Calculations on MoTe₂ (P6₃/mmc) with r²SCAN+rVV10 yield a lattice thermal conductivity in its best direction at 300 K by the Boltzmann equation in r2SCAN of 26.17 W/(m K). Calculations on a (110) slab of Co₉Si₄B₂ (I4̄2m) (terminated by 2 Co, with Si beneath) with r2SCAN yield a work function of 4.70 eV. Calculations on ZnAs2 (P41212) with HSE06 yield a theoretical least direct gap of 1.84 eV. Measurements on ZnAs2 (P21/c) find a band gap of 1.05 eV (a direct gap, at an unstated temperature, from exciton absorption spectra). Calculations on CoAsO₄ (Cmmm) with r2SCAN yield an energy of formation of -1.26 eV per atom.